Calculated properties

crystal	space group	case	method	remark	result	lab value
W4Mo3Cr	P4/mmm, tetragonal	-	r2SCAN	-	N(EF) with SOC 0.49 per eV per atom	-
Pu2Zn17	R-3m, rhombohedral	-	r2SCAN	-	Pu 6d orbital occupancy per atom 3.9; centroid of the occupied Pu 6d PDOS (EF = 0) -2.60 eV; Pu 5f orbital occupancy per atom 5.5; centroid of the occupied Pu 5f PDOS (EF = 0) -1.05 eV; Zn 3d orbital occupancy per atom 10; centroid of the occupied Zn 3d PDOS (EF = 0) -7.68 eV	-
Hf6ZnAg5	Cmm2, orthorhombic	-	PBEsol	-	computed Eg 0.00 eV	-
La2OS2	P2_1/c, monoclinic	holes in the valence band	r2SCAN with spin–orbit coupling	-	highest power factor normalised by the relaxation time at room temperature 8.2 ×10¹⁰ W/(m K² s); highest power factor normalised by the relaxation time at 600 K 14 ×10¹⁰ W/(m K² s); highest power factor normalised by the relaxation time at 900 K 18 ×10¹⁰ W/(m K² s)	-
Ca2Ni3Sn5	Ibam, orthorhombic	-	r2SCAN	-	N(EF) 0.38 per eV per atom	-
ZrIrAl	Amm2, orthorhombic	-	r2SCAN	-	width of the photon-energy range with hyperbolic dispersion 0.00 eV; mean ε2 over 800–2500 nm (interband only, no Drude term) 49	-
Ba2PdHfO6	Fm-3m	holes	r2SCAN with spin–orbit coupling	The undoped crystal's own electrons and holes change the coefficient by 10 μV/K or more up to 10¹⁸ per cm³ at 900 K, and the second set's often at heavier doping and lower temperature too. Those values hang on the gap, and on giving electrons and holes the same relaxation time. r2SCAN usually makes a gap too narrow. HSE06 gives these bands a gap of 2.85 eV	Seebeck coefficient at room temperature and a carrier concentration of 1e+18 cm⁻³ 738 μV K⁻¹; Seebeck coefficient at room temperature and a carrier concentration of 1e+19 cm⁻³ 540 μV K⁻¹; Seebeck coefficient at room temperature and a carrier concentration of 1e+20 cm⁻³ 344 μV K⁻¹; Seebeck coefficient at room temperature and a carrier concentration of 1e+21 cm⁻³ 168 μV K⁻¹	-
zinc-blende BN	-	Zn hopping between interstitial positions, doubly positive	r2SCAN	this method missed its lab check	ΔEm for three-dimensional migration 1.50 eV	-
La3As2Te	P-3m1	-	r2SCAN+rVV10	-	zz component of the As electric-field-gradient tensor in its principal axis system 1.24 ×10²¹ V/m²; As-site field-gradient asymmetry parameter 0.00; As NQCC (absolute value) 9.34 MHz; maximum arsenic nuclear quadrupole resonance (NQR) frequency 4.67 MHz; zz component of the Te electric-field-gradient tensor in its principal axis system 0.35 ×10²¹ V/m²; Te-site field-gradient asymmetry parameter 0.00	-
Fe4Al2C	I4_1/amd, tetragonal	-	r2SCAN	-	small-sphere absorption in water over the 400–700 nm range 14 μm²/μm³; small-sphere absorption in water over the 700–1350 nm range 5.2 μm²/μm³	-
Ag4TeS5	I4/m	(001) surface	r2SCAN+rVV10	-	surface energy per unit area 0.52 J/m²	-
K3PmDy2O6	C2/m, monoclinic	-	r2SCAN	-	electron effective mass mn* (density of states) 1.4 m_e; effective density of states in the conduction band at room temperature 4.3e+19 cm⁻³; energy offset of the second conduction band from the first 0.72 eV	-
β-TeO2	Pbca, orthorhombic	-	r2SCAN	-	computed Eg^dir 2.70 eV	optical gap = 3.7 eV (optical absorption)
Sc3PtAg2	P4/mmm	-	r2SCAN	-	small-sphere absorption in water over the 400–700 nm range 29 μm²/μm³; small-sphere absorption in water over the 700–1350 nm range 8.6 μm²/μm³	-
Ag2TeI6	P-31m, trigonal	-	r2SCAN	doubtful	hole eff. mass (directional harmonic avg.) 0.992 m_e	-
In3Se	Cmmm, orthorhombic	-	r2SCAN+rVV10	-	mean atoms-in-molecules (AIM) basin volume for In 25.8 Å³; mean atoms-in-molecules (AIM) basin volume for Se 28.7 Å³	-